First-principles data

1. La3WN5 (I4/mcm): r2SCAN meta-GGA gap slope with pressure -18.8 meV/GPa, calculated gap slope with log volume 2.38 eV, calculated least direct gap slope with log volume 2.52 eV, hydrostatic bulk modulus 127 GPa
2. CsVOF3 (Pbam): r2SCAN+U gap slope with pressure -9.0 meV/GPa, calculated gap slope with log volume 0.26 eV, calculated least direct gap slope with log volume 0.26 eV, log moment slope with log volume 0.11, hydrostatic bulk modulus 29.6 GPa
3. NiCr3(SO4)6 (R3): r2SCAN+U gap slope with pressure 26.3 meV/GPa, calculated gap slope with log volume -1.59 eV, calculated least direct gap slope with log volume -1.93 eV, log moment slope with log volume 0.22, hydrostatic bulk modulus 60.5 GPa
4. Sb2Te2Se (R3m): r2SCAN+rVV10 gap slope with pressure -148 meV/GPa, calculated gap slope with log volume 4.57 eV, calculated least direct gap slope with log volume 2.62 eV, hydrostatic bulk modulus 30.8 GPa [experiment: Sb2Te2Se (R-3m): bulk modulus = 44 GPa (powder, high-pressure X-ray diffraction)]
5. CuScS2 (P3m1): r2SCAN meta-GGA gap slope with pressure -15.1 meV/GPa, calculated gap slope with log volume 1.37 eV, calculated least direct gap slope with log volume -0.25 eV, hydrostatic bulk modulus 91.0 GPa
6. Ca5Ta4O15 (P-3c1): r2SCAN meta-GGA gap slope with pressure 16.5 meV/GPa, calculated gap slope with log volume -2.54 eV, calculated least direct gap slope with log volume -2.54 eV, hydrostatic bulk modulus 154 GPa
7. NiRuF5 (C2/c): r2SCAN+U gap slope with pressure -17.9 meV/GPa, calculated gap slope with log volume 0.30 eV, calculated least direct gap slope with log volume 0.29 eV, log moment slope with log volume 0.00, hydrostatic bulk modulus 17.0 GPa
8. Ba4P2O (Cmce): r2SCAN+rVV10 gap slope with pressure -35.7 meV/GPa, calculated gap slope with log volume 1.58 eV, calculated least direct gap slope with log volume 1.58 eV, hydrostatic bulk modulus 44.2 GPa